First-principles data

[r2SCAN meta-GGA] Ba2PCl (R-3m, No. 166): formation energy from the elements = -1.97 eV atom⁻¹
[r²SCAN+rVV10] ThSbTe (I4/mmm, No. 139): formation energy from the elements = -1.21 eV atom⁻¹
[DFT (PBE)] MnCl2 (manganese chloride) (P2/m, No. 10): formation energy from the elements = -1.09 eV atom⁻¹; vs experiment: MnCl2 (R-3m): formation enthalpy -112 kcal/mol (298 K)
[HSE06+D3] LaBiOSe2 (R-3m): formation energy from the elements = -1.85 eV atom⁻¹
[PET-OMat-S+D3(BJ) (machine-learned potential)] WSeTe (R3m): formation energy from the elements = -0.29 eV atom⁻¹
[r2SCAN meta-GGA] Ti3Co3Si2Ge (P-6, No. 174) (remark: doubtful: it includes the strain energy of another functional's geometry): formation energy from the elements = -0.69 eV atom⁻¹
[DFT (PBE)] CuInS2 (copper indium sulfide) (R-3m, No. 166): formation energy from the elements = -0.40 eV atom⁻¹; vs experiment: CuInS2 (I-42d): formation enthalpy -221.7 kJ/mol
[r2SCAN meta-GGA] Sm3TaO7 (Ama2, No. 40): formation energy from the elements = -3.65 eV atom⁻¹
[PET-OMat-S (machine-learned potential)] NiCuAl2 (P4/mmm, No. 123): formation energy from the elements = -0.44 eV atom⁻¹
[r²SCAN+rVV10] NaAgIn4Pb (P4/mmm, No. 123): formation energy from the elements = -0.09 eV atom⁻¹
[r2SCAN meta-GGA] SrIn2 (P63/mmc): formation energy from the elements = -0.63 eV atom⁻¹
[r2SCAN meta-GGA] La3ScN (Pm-3m, No. 221): formation energy from the elements = -0.57 eV atom⁻¹